First-principles data

scheelite-type MoPbO<sub>4</sub> was studied in HSEsol (remark: without LO-TO splitting), where its ω<sub>max</sub>(Γ) equals 926 cm-1. Experiment gives it a highest zone-centre phonon of 866 cm⁻¹ (powder, Raman).